Simulation summary

HSE06 gives a C vacancy in Cs₂PtC₂ (P3̄m1, No. 164) a transition level above valence band (+2/+1) of 0.00 eV, a transition level below conduction band (+2/+1) of 1.93 eV, a transition level above valence band (+1/0) of 0.78 eV and a transition level below conduction band (+1/0) of 1.15 eV. r²SCAN predicts that LiTl₃Zr₂S₆ (C2/m, No. 12) has an energy above hull of 9 meV/atom, a cohesive energy of 4.39 eV/atom, a density of 5.87 g/cm³ and a formation energy with spin-orbit coupling of -1.273 eV/atom. r²SCAN predicts that the (001) surface of BaSnGe (Pnma) has a surface energy of 0.4 J/m2. r²SCAN and r²SCAN+rVV10 gives W2MoSe6 (P3m1) a highest polar longitudinal frequency of 355 cm-1. r²SCAN predicts that La₃Rh₃Te₄ (I4̄3d, No. 220) has a computed band gap with spin-orbit coupling of 0.00 eV. r²SCAN+rVV10 gives BaTa₃Se₆ (P6₃/mcm, No. 193) a reflectance (450 nm) of 33 %, a reflectance (550 nm) of 36 %, a reflectance (633 nm) of 30 % and a reflectance (650 nm) of 31 %. HSE06 predicts that NaCuZrSe3 (Cmcm) has a computed band gap of 1.0 eV. Measurements on NaCuZrSe3 (Pnma) find a band gap of 1.0 eV (powder, diffuse reflectance). r²SCAN gives NiCu₂Si (I4̄m2, No. 119) a volume of 11 Å³/atom. r²SCAN gives Ag₃AsSe₃ (R3c, No. 161) a powder d of 30.2 pm/V, a largest d with pump and harmonic polarised alike of 45.8 pm/V and a Miller ratio of 0.061 pm/V. r²SCAN+U+rVV10 shifted to the HSE06 gap predicts that V₃SeI₇ (P1, No. 1) has a computed onset above band gap of 0.11 eV, an onset of direct absorption at 10 per μm of 1.63 eV, a direct absorption at 589 nm of 12 per μm and an efficiency of an ideal solar cell 0.5 μm thick by direct absorption of 29.6 %. r²SCAN gives TiSn₂O₆ (P4₂/mnm, No. 136) (300 K) a frequency below which heat is carried (50%) of 81 cm-1 and a frequency below which heat is carried (90%) of 215 cm-1. r²SCAN+rVV10 gives InICl₂ (P1̄, No. 2) a computed least direct gap of 3.05 eV and a computed band gap with spin-orbit coupling of 2.80 eV. r²SCAN gives Cs₄CmO₅ (I4, No. 79) a nearest neighbours (Cm–O) of 2.04 Å and a nearest neighbours (Cs–O) of 2.93 Å. HSE06 on a learned potential's paths predicts that Vac_P migration in VP₄ (C2/c, No. 15) (path: the easiest) has a migration barrier of 0.52 eV. r²SCAN predicts that CaZnOS (Cmc2₁, No. 36) (300 K) has a cubic forces at classical thermal displacements percent of harmonic of 21, a four phonon percent of heat carrying phonons scattering of 6 and a tunnelling percent of conductivity of 2. r²SCAN with HSE06 band edges gives Nb on the Li site in Li₈Nb₂O₉ (P1̄, No. 2) (Wyckoff position 2i (0.29, 0.63, 0.05)) (remark: further charges may be stable) a unpaired electrons (charge +4) of 0.00, a unpaired electrons (charge +2) of 0.00, a unpaired electrons (charge +1) of 1, a unpaired electrons (charge 0) of 0.00 and a unpaired electrons (charge -1) of 1.